{"formula": "Ti2WAl3", "sg": "R-3m", "xc": "PBEsol+DMFT", "electronic heat capacity coefficient γ [mJ/(mol K²)]": 13.062}
{"formula": "ReVS2Se2", "sg": "P-6m2", "case": "on the lattice of ZrVS2Se2", "xc": "PBEsol+DMFT", "electronic heat capacity coefficient γ [mJ/(mol K²)]": 16.644}
{"formula": "BiNiBa4O8", "sg": "Cmmm, no. 65", "case": "+1.5% [001] uniaxial strain", "xc": "PBEsol+DMFT", "electronic heat capacity coefficient γ [mJ/(mol K²)]": 12.56}
{"formula": "PdCu2Te6", "sg": "P-31m", "xc": "PBEsol+DMFT", "electronic heat capacity coefficient γ [mJ/(mol K²)]": 10.611}
{"formula": "Ti2N", "sg": "P-3m1", "case": "+3.6% shear strain between [11-20] and [1-100]", "xc": "PBEsol+DMFT", "electronic heat capacity coefficient γ [mJ/(mol K²)]": 10.509}
{"formula": "Co2B", "sg": "Fddd", "xc": "PBEsol+DMFT", "electronic heat capacity coefficient γ [mJ/(mol K²)]": 25.674, "experiment": "Co2B (I4/mcm): Sommerfeld coefficient = 13.401 mJ/(mol K²)"}
{"formula": "SnNi3", "sg": "Fm-3m, no. 225", "xc": "PBEsol+DMFT", "electronic heat capacity coefficient γ [mJ/(mol K²)]": 8.848, "experiment": "SnNi3 (P63/mmc): Sommerfeld coefficient = 9 mJ/(mol K²) (from the heat capacity, on a polycrystal)"}
{"formula": "Sn2Co3Ge2", "sg": "Immm, no. 71", "xc": "PBEsol+DMFT", "electronic heat capacity coefficient γ [mJ/(mol K²)]": 21.322}
{"formula": "Ta10VCr", "sg": "C2/m", "xc": "PBEsol+DMFT", "electronic heat capacity coefficient γ [mJ/(mol K²)]": 39.65}
{"formula": "Ni2PtW(100)", "sg": "I-4m2, no. 119", "case": "slab thickness = 3.6 Å", "xc": "PBEsol+DMFT", "electronic heat capacity coefficient γ [mJ/(mol K²)]": 9.952}
{"formula": "PdPt3", "sg": "Cmmm, no. 65", "case": "constrained to the Pt3Cu lattice", "xc": "PBEsol+DMFT", "electronic heat capacity coefficient γ [mJ/(mol K²)]": 16.176}
{"formula": "TaRh3", "case": "(111) film, about 11 Å thick, with Pd for the outermost Rh", "xc": "PBEsol+DMFT", "electronic heat capacity coefficient γ [mJ/(mol K²)]": 9.392}
{"formula": "Ni6PdCo2", "sg": "C2/m, no. 12", "xc": "PBEsol+DMFT", "electronic heat capacity coefficient γ [mJ/(mol K²)]": 252.18}
{"formula": "Pt4Ni3Al", "sg": "I4/mmm, no. 139", "xc": "PBEsol+DMFT", "electronic heat capacity coefficient γ [mJ/(mol K²)]": 51.608}
{"formula": "A15 SnMo3", "case": "ε_biax = -1.6% in the (110) plane", "xc": "PBEsol+DMFT", "electronic heat capacity coefficient γ [mJ/(mol K²)]": 6.344}
{"formula": "Cr2Mn", "sg": "Cmcm", "case": "+1.6% biaxial strain in the (010) plane", "xc": "PBEsol+DMFT", "electronic heat capacity coefficient γ [mJ/(mol K²)]": 13.269}